With PBEsol, we obtain for HfN$_4$TiZr$_2$ [#156] a calculated bandgap of 0.00 eV. With DD-r²SCANH with spin-orbit coupling, we obtain for F$_8$Ga$_3$ [#15] a calculated bandgap of 5.44 eV. With HSE06, we obtain for GaAl2N3 [I-4m2] a calculated bandgap of 4.46 eV. Experiment gives GaAl2N3 (alloy, P63mc) a band gap of 4.87 eV (film, optical transmittance and reflectance). Calculations on GeO$_4$Si$_3$Sr$_{12}$ [#6] (+1.5% [001] uniaxial strain) with HSE06 yield a calculated bandgap of 0.92 eV. Calculations on CdCs$_2$Ge$_3$Se$_8$ [#19] with r²SCAN+D3 yield a calculated bandgap of 1.90 eV. When it is measured, the band gap is 2.49 eV (orthorhombic). With DD-r²SCANH, we obtain for Ag2B2SSe3 [C2] (C2 order with 50% unlike pairs) a calculated bandgap of 2.72 eV. Calculations on Ag$_{11}$KO$_{16}$V$_4$ [#61] (r2SCAN-optimized structure) with G₀W₀@r²SCAN, plus r²SCAN's shift by spin-orbit coupling yield a calculated bandgap of 2.11 eV. With HSEsol, we obtain for double perovskite strontium nickel tungstate [#87] (-2% [001] uniaxial strain) a calculated bandgap of 3.68 eV. When unstrained Sr2NiWO6 (I4/m) is measured, the band gap is 3.3 eV (powder, UV-vis diffuse reflectance). Calculations on Ca$_2$FP [#59] ((001) plane strained biaxially by +1%) with evGW0@r²SCAN yield a calculated bandgap of 2.70 eV. Calculations on Mo$_2$S$_4$Te$_2$W [#156] with HSE06 yield a calculated bandgap of 0.00 eV. With PBEsol, we obtain for Cs2FeGeTe4 [I-42m] a calculated bandgap of 0.20 eV. Calculations on NaLi2AsF6 [R3] with HSE06 yield a calculated bandgap of 6.83 eV. Calculations on CdCl$_6$CsGa [#149] with N12-SX yield a calculated bandgap of 5.04 eV. With r2SCAN, we obtain for Ba$_4$CdIn [#123] a calculated bandgap of 0.00 eV. Calculations on O$_4$PRb$_2$Tl [#44] with evGW@r²SCAN yield a calculated bandgap of 6.53 eV. With PBEsol+SOC, we obtain for CuO$_2$Pd [#166] a calculated bandgap of 0.00 eV. Calculations on F$_6$GeKTl [#149] with HSE06 yield a calculated bandgap of 6.32 eV. Calculations on FN$_3$Sr [#11] with HSE06 yield a calculated bandgap of 5.70 eV. Calculations on Pb2BiTaO6 [R-3] with HSE06 yield a calculated bandgap of 2.84 eV. With HSE06, we obtain for AmBr2F [Cm] a calculated bandgap of 2.52 eV. Calculations on AgC$_2$LaO$_6$ [#26] with HSE06 yield a calculated bandgap of 4.26 eV. With HSE06, we obtain for Cu$_3$RbSe$_2$ [#164] a calculated bandgap of 2.70 eV. Calculations on RbCa(CO3)F [P-62m] with r2SCAN yield a calculated bandgap of 5.02 eV. Calculations on SrZn3Ga [I4mm] with MS2 yield a calculated bandgap of 0.00 eV.